DFT results

B$_{2}$AsN in P-4m2, tetragonal was studied in GFN1-xTB (tight binding), where its alloy formation enthalpy from the F-43m parent compounds BN and BAs equals 631.8 meV/atom.

Within DFT-PBEsol, zinc-blende HgTe (pressure: 8 GPa) is found to have a Hill shear modulus of 8.65 GPa, a polycrystalline Young's modulus (Hill) of 25.06 GPa, an elastic tensor component C$_{11}$ of 86.55 GPa, an elastic tensor component C$_{12}$ of 78.39 GPa, an elastic tensor component C$_{44}$ of 14.23 GPa and an isotropic Poisson ratio (VRH) of 0.449. When HgTe (F-43m) at ambient pressure is measured, the shear modulus is 14.6 GPa (290 K, Hill average from single-crystal stiffnesses), the Young's modulus is 39.4 GPa (290 K, Hill average from single-crystal stiffnesses), the C11 is 53.86 GPa (single crystal, 290 K, ultrasonic), the C44 is 20.4 GPa (single crystal, 290 K) and the Poisson's ratio is 0.344 (isotropic average of measured elastic constants). When HgTe (zincblende, F-43m) at ambient pressure is measured, the C12 is 38.1 GPa (290 K).

Within r²SCAN+U, Ca₂TiReO₆ in P2₁/c is found to have a theoretical band gap of 0.50 eV.

Within DFT (r2SCAN), Y$_{2}$NiOsO$_{6}$ in P2$_{1}$/c, monoclinic is found to have a crystal density of 7.67 g/cm3, a formation energy with respect to competing phases of 45 meV/atom and a cohesive energy E$_{c}$ of 6.30 eV per atom.

Within DFT-PBEsol, PbSnSTe in R3m, rhombohedral is found to have a lowest zone-center optical phonon frequency (negative if imaginary) of 35.32 cm⁻¹.

LaBeN$_{2}$ in I-42d, tetragonal was studied in DFT (r2SCAN), where its maximum on-site magnetic moment equals 0.33 μ_B, its μ$_{0M}$ equals 0.22 T, its absolute spin polarisation at the Fermi level equals 69 % and its energy by which FM order is favored over the best competing order equals 6 meV per magnetic atom.

B1 KF was studied in PBE0, where its theoretical band gap equals 9.14 eV. Experiment gives KF (Fm-3m) a band gap of 10.72 eV (NaCl structure).

ZnSiN$_{2}$ in R3m, rhombohedral ((0001) in-plane biaxial strain of -1.5%) was studied in PBEsol on HSE06 bands with spin–orbit coupling, where its orientation-averaged electron mobility at 300 K equals 472.1 cm²/(V s), its average electron mobility in the strained plane at 300 K equals 533.3 cm²/(V s), its μ$_{e}$,⊥(300 K) along the strain-plane normal equals 349.8 cm²/(V s), its hole mobility μ$_{h}$ at 300 K (averaged over directions) equals 43.86 cm²/(V s), its 300 K average hole mobility in the plane of the applied strain equals 61.29 cm²/(V s) and its out-of-plane hole mobility at 300 K (normal to the strain plane) equals 8.994 cm²/(V s).

LiAgZnS$_{2}$ in P2/m, monoclinic was studied in DFT (r2SCAN), where its electronic contribution to the dielectric constant equals 6.41.

Within r²SCAN+rVV10, BaGaN in P4/nmm, tetragonal is found to have a heat of formation of -0.63 eV per atom.

Within hybrid DFT (HSE06), Ba$_{3}$NbVO$_{8}$ in R3m, rhombohedral is found to have a theoretical direct band gap of 5.62 eV.

Within revTPSS, wurtzite GaN (in the AlN lattice) is found to have a theoretical band gap of 2.32 eV. Experiment gives unstrained GaN (P63mc) a band gap of 3.39 eV (bulk).

Within r²SCAN+rVV10, AgAuTe$_{2}$ in P-3m1, trigonal is found to have a crystal density of 9.48 g/cm3, a formation energy with respect to competing phases of 127 meV/atom, a cohesive energy E$_{c}$ of 2.95 eV per atom and a total density of states (TDOS) at E$_{F}$ of 0.55 per eV per atom.

Within DFT-PBE, dolomite CaMgC2O6 in R-3 (remark: doubtful) is found to have an orientationally averaged effective hole mass (harmonic average) of 4.183 m_0.

NaSrSb in P-62m, hexagonal was studied in r²SCAN, averaged at 300 K, where its direction-averaged hole mass equals 0.53 m_0.

Na$_{4}$ZrTi$_{4}$O$_{12}$ in P-3, trigonal was studied in hybrid DFT (HSE06), where its theoretical direct band gap equals 4.88 eV.

Within DFT (r2SCAN), PtRhO$_{4}$ in I4$_{1}$md, tetragonal (remark: the magnetic order is undecided) is found to have a maximum on-site magnetic moment of 0.33 μ_B, a μ$_{0M}$ of 0.16 T, an absolute spin polarisation at the Fermi level of 33 % and an energy by which FM order is favored over the best competing order of 2 meV per magnetic atom.

Within DFT (r2SCAN), Ba$_{3}$ZnS$_{4}$ in Cmc2$_{1}$, orthorhombic is found to have a crystal density of 4.58 g/cm3, a formation energy with respect to competing phases of 156 meV/atom and a cohesive energy E$_{c}$ of 4.35 eV per atom.

K$_{2}$PdC$_{2}$ in P-3m1, trigonal (+1.5% uniaxial deformation along [0001]) was studied in DFT-PBEsol (remark: doubtful), where its mean κ$_{lat}$ (T = 300 K) equals 7.290 W/(m·K), its lattice thermal conductivity perpendicular to the c axis at 300 K equals 2.045 W/(m·K), its c-axis κ$_{lat}$ at 300 K equals 17.78 W/(m·K) and its average κ$_{L}$ at 300 K (isotopically pure) equals 7.461 W/(m·K).

NaBeN in Cmce, orthorhombic was studied in r²SCAN, of the electrons alone, at long wavelengths, where its refractive index equals 2.007 and its optical anisotropy Δn equals 0.103.

antifluorite K$_{2}$Te was studied in DFT-PBEsol, where its mean atomic volume equals 44.3 Å^3/atom. Experimentally, it has a volume of 45.15 Å³/atom (diffraction).

Within DFT (r2SCAN), GdRh2Si in R-3m is found to have a heat of formation of -1.03 eV per atom.

A two-dimensional structure of CdI2-type SnSe$_{2}$ (3L) was studied in PBE+D3(BJ), where its energy of cleavage equals 0.38 J/m².

Within PBEsol+DMFT at 600 K, paramagnetic, perovskite CaMoO$_{3}$ (double counting: following, kelvin: 600) is found to have a PM-state E$_{gap}$ (DMFT) of 0.0 eV, an effective mass enhancement from dynamical mean-field theory of 2.4, a DMFT electronic specific heat coefficient per formula unit of 21.3 mJ/(mol K²), a largest long-time local moment (z component, paramagnetic DMFT) of 1.2 μ_B and a largest instantaneous local magnetic moment along one axis from DMFT of 1.97 μ_B.

Within hybrid DFT (HSE06), K$_{2}$SiP$_{2}$ in Ibam, orthorhombic is found to have a theoretical band gap of 1.98 eV.

monoclinic NaVO(PO$_{4}$) was studied in DFT (r2SCAN), where its theoretical band gap equals 0.96 eV.

Within r²SCAN+rVV10, Sb$_{3}$AsO$_{6}$ in P-1, triclinic is found to have a mean atomic volume of 16.6 Å^3/atom.

marcasite-type RuSb$_{2}$ was studied in r²SCAN+rVV10, where its mean atomic volume equals 21.3 Å^3/atom. Experiment gives it a volume of 21.05 Å³/atom (diffraction).

Within DFT-PBEsol, B2 RhAl in Pm-3m, cubic is found to have a crystal density of 8.209 g/cm3, a mean NN distance of 2.575 Å, a unit-cell parameter a of 2.973 Å and a mean bond length between the Rh site and its 8 nearest neighbours of 2.575 Å. Measurements on it find a density of 8.1 g/cm³ (X-ray) and a = 2.981 Å (B2).

CsAc2Te3 in P-3m1 was studied in DFT (r2SCAN), where its crystal density equals 6.20 g/cm3, its formation energy with respect to competing phases equals 9 meV/atom, its cohesive energy E$_{c}$ equals 4.20 eV per atom and its total density of states (TDOS) at E$_{F}$ equals 0.30 per eV per atom.

HfZrCO in P4/mmm, tetragonal was studied in DFT (r2SCAN), where its elastic tensor component C$_{13}$ equals 92.46 GPa, its elastic tensor component C$_{33}$ equals 559.7 GPa, its elastic tensor component C$_{44}$ equals 107.4 GPa, its isotropic Poisson ratio (VRH) equals 0.262, its longitudinal sound velocity v$_{l}$ (polycrystalline) equals 6.444 km/s and its polycrystalline transverse sound velocity equals 3.662 km/s.

Within HSE06+D3(BJ), C substituting for N (site 3 of 6) in InGa3Al2N6 in P3m1 (1 in 18) is found to have a theoretical highest occupied to lowest unoccupied eigenvalue gap of 0.000 eV.